Calculated properties

We ran DFT-r2SCAN on zinc-blende BeS in F-43m (+1% (111) biaxial strain) and found that its cell length a is 4.899 angstrom, its crystallographic density D_x is 2.320 g/cm3, its mean NN distance is 2.109 angstrom, its smallest first-neighbour distance of beryllium is 2.109 angstrom, its d_max from Be to its first coordination shell is 2.126 angstrom and its strain perpendicular to the (111) plane is -0.368 %. Experimentally, unstrained BeS (cubic, F-43m) has a density of 2.36 g/cm³ (298 K). Experimentally, unstrained BeS (zinc blende, F-43m) has a = 4.862 Å.
We ran revTPSS on CsTmZnTe3 in Cmcm and found that its cell length a is 4.344 angstrom, its b lattice parameter is 17.195 angstrom and its c is 11.477 angstrom. In the lab, it shows a = 4.347, b = 16.712, c = 11.516 Å (153 K, diffraction, on the paper's own axes).
When As substituting for In in AgInSe2 in R-3m (1 in 7) is calculated with DFT-r2SCAN, the cell length a is 3.946 angstrom, the c is 19.89 angstrom, the average distance from the dopant site to its 6 nearest neighbors is 2.741 angstrom and the change in cell volume per atom is -0.936 %.
We ran DFT-r2SCAN on a substitutional hydrogen impurity at the oxygen site in 2H delafossite CuAlO2 (site fraction 1/16) and found that its cell length a is 2.840 angstrom, its c is 11.38 angstrom, its average distance from the dopant site to its 4 nearest neighbors is 1.945 angstrom and its change in cell volume per atom is 0.376 %.
We ran DFT-r2SCAN on Al substituting for Ni in Ni3Si in P63/mmc (1 in 18) and found that its cell length a is 4.956 angstrom, its c is 3.991 angstrom, its average distance from the dopant site to its 12 nearest neighbors is 2.487 angstrom and its change in cell volume per atom is 1.413 %.
When Mg4Pt3AuGa2 in C2 (+2% biaxial strain in the (001) plane) is calculated with DFT-r2SCAN, the cell length a is 9.043 angstrom, the b lattice parameter is 5.591 angstrom, the c is 8.178 angstrom, the crystallographic density D_x is 9.346 g/cm3, the mean NN distance is 2.614 angstrom and the smallest first-neighbour distance of magnesium is 2.785 angstrom.
When CoNiGe2 in Pmc21 is calculated with DFT-r2SCAN, the cell length a is 3.393 angstrom, the b lattice parameter is 5.903 angstrom, the c is 5.224 angstrom, the crystallographic density D_x is 8.343 g/cm3 and the mean NN distance is 2.318 angstrom.
We ran DFT-HSE06 on BaSiCl6 in Fm-3m and found that its cell length a is 10.51 angstrom, its crystallographic density D_x is 2.165 g/cm3 and its mean NN distance is 2.314 angstrom.